Calculated properties

As2 Mg1 [I4_122, no. 98]
functional: HSE06 hybrid DFT
theoretical largest gap near E_F: 1.553 eV
theoretical E_gap (HOMO-LUMO): 1.553 eV

zincblende indium phosphide, Sc_In, sublattice concentration 1/16
functional: HSE06 hybrid DFT
theoretical largest gap near E_F: 1.656 eV
theoretical E_gap (HOMO-LUMO): 1.656 eV
experiment: undoped InP (F-43m): band gap = 1.34 eV (298 K)

Li2O [P42/mnm]
functional: AK13
theoretical largest gap near E_F: 6.192 eV
theoretical E_gap (HOMO-LUMO): 6.192 eV
experiment: Li2O (Fm-3m): band gap = 8.0 eV

potassium octahydrotriborate [Cmcm, no. 63], neutral Vac_K, supercell of 72 atoms
functional: r2SCAN meta-GGA
theoretical largest gap near E_F: 6.120 eV
theoretical E_gap (HOMO-LUMO): 0.000 eV

β-TaNO, Se_Ta, sublattice concentration 1/8
functional: DFT-LDA
theoretical largest gap near E_F: 1.308 eV
theoretical E_gap (HOMO-LUMO): 0.000 eV
experiment: undoped TaNO (P21/c): band gap = 2.5 eV

ordered GaTe0.5S0.5 [Cm, no. 8], neutral Te_S (site 3 of 3), supercell of 36 atoms
functional: HSE06+D3(BJ)
theoretical largest gap near E_F: 1.780 eV
theoretical E_gap (HOMO-LUMO): 1.780 eV

Cd5 S4 Te2 Zn1 [P3m1, no. 156], neutral Vac_S (site 3 of 4), supercell of 36 atoms
functional: HSEsol
theoretical largest gap near E_F: 0.674 eV
theoretical E_gap (HOMO-LUMO): 0.674 eV

ordered ZrSe1.5Te0.5, neutral Vac_Zr (next to 4 Se and 2 Te) in a sheet, supercell of 24 atoms
functional: DFT-LDA
theoretical largest gap near E_F: 0.658 eV
theoretical E_gap (HOMO-LUMO): 0.658 eV

As2 B4 P1 Sb1 [R3m, no. 160]
functional: r2SCAN meta-GGA
theoretical largest gap near E_F: 0.703 eV
theoretical E_gap (HOMO-LUMO): 0.703 eV

chalcopyrite zinc silicon arsenide [I-42d, no. 122], Nb_Zn, Nb doping level: 25%
functional: DFT (PBEsol)
theoretical largest gap near E_F: 0.362 eV
theoretical E_gap (HOMO-LUMO): 0.000 eV
experiment: undoped ZnSiAs2 (chalcopyrite, I-42d): band gap = 1.7 eV (300 K, direct)

ordered Ba0.5Sr0.5Ga2O4 [Imm2, no. 44], Pb_Ga, sublattice concentration 1/8
functional: HSE06 hybrid DFT
theoretical largest gap near E_F: 1.786 eV
theoretical E_gap (HOMO-LUMO): 1.292 eV
total magnetic moment per cell: 1 μ_B
highest spin moment of any atom: 0.218 μ_B

ordered In0.25Ga0.75N [Pmm2, no. 25], neutral Vac_N (next to 2 Ga and 2 In), supercell of 32 atoms
functional: DD-RSH-CAM
remark: doubtful: the moment doesn't fit the electron count, so bands are partly filled on this k-mesh
theoretical largest gap near E_F: 2.231 eV
theoretical E_gap (HOMO-LUMO): 0.000 eV
total magnetic moment per cell: 0.750 μ_B
highest spin moment of any atom: 0.041 μ_B
experiment: In0.25Ga0.75N (alloy, P63mc): band gap = 2.55 eV (film, 105 nm, 295 K, optical transmission)

Ge2 N2 O1 [Cmc2_1, no. 36], Au_Ge, sublattice concentration 1/12
functional: DFT (PBEsol)
remark: doubtful: it relaxed to a cell whose proportions differ from the given one's by over 8%
theoretical largest gap near E_F: 1.241 eV
theoretical E_gap (HOMO-LUMO): 0.347 eV

scandium aluminate perovskite, Li_Sc, sublattice concentration 1/8
functional: HISS
theoretical largest gap near E_F: 4.816 eV
theoretical E_gap (HOMO-LUMO): 2.674 eV
total magnetic moment per cell: 2 μ_B
highest spin moment of any atom: 0.767 μ_B

UMnO4 [Imma]
functional: HSE06 hybrid DFT
remark: doubtful
theoretical largest gap near E_F: 1.078 eV

sillimanite (Al2SiO5) [Pnma], As substituting for O (next to 1 Si), 1 in 20
functional: HSE06 hybrid DFT
theoretical largest gap near E_F: 2.323 eV
theoretical E_gap (HOMO-LUMO): 1.525 eV
total magnetic moment per cell: 1 μ_B
highest spin moment of any atom: 0.349 μ_B
experiment: undoped Al2SiO5 (Pnma): band gap = 9.1 eV (single crystal, XPS valence edge plus core-level electron energy loss onset)

Mg3Cd3S4Te2 [P3m1], Se substituting for Te (next to 1 Cd and 3 Mg), 1 in 8
functional: HSE06 hybrid DFT
theoretical largest gap near E_F: 0.875 eV
theoretical E_gap (HOMO-LUMO): 0.875 eV

Ag2 Cu2 S4 Ti1 [I-42m, no. 121], Se_S, sublattice concentration 1/16
functional: r2SCAN+D3(BJ)-ATM
theoretical largest gap near E_F: 1.706 eV
theoretical E_gap (HOMO-LUMO): 1.706 eV

CaCO3 [P-1]
functional: HSE06 hybrid DFT
theoretical largest gap near E_F: 6.826 eV
theoretical E_gap (HOMO-LUMO): 6.826 eV

Cu1 Ga1 O4 Sn2 [C2/m, no. 12]
functional: r2SCAN+D3(BJ)-ATM
theoretical largest gap near E_F: 0.976 eV
theoretical E_gap (HOMO-LUMO): 0.976 eV

CuAu-ordered copper indium sulfide [P-4m2, no. 115]
functional: PBE0
theoretical largest gap near E_F: 1.882 eV
theoretical E_gap (HOMO-LUMO): 1.882 eV
experiment: CuInS2 (I-42d): band gap = 1.55 eV (bulk)

copper(I) tetrabromoaluminate [P-42c, no. 112]
functional: HSE06 hybrid DFT
theoretical largest gap near E_F: 3.950 eV
theoretical E_gap (HOMO-LUMO): 3.950 eV
experiment: optical gap = 4.39 eV (powder, diffuse reflectance onset)

H2NiC2N4 [Pnnm, no. 58], Sb_Ni, sublattice concentration 1/4
functional: HSE06 hybrid DFT
remark: doubtful
theoretical largest gap near E_F: 0.642 eV

As1 Fe1 H1 Li1 O5 [P-1, no. 2], Pb_Li, sublattice concentration 1/4
functional: SCAN0
remark: not the ground state
theoretical largest gap near E_F: 1.732 eV
theoretical E_gap (HOMO-LUMO): 1.168 eV
total magnetic moment per cell: 19 μ_B
highest spin moment of any atom: 4.358 μ_B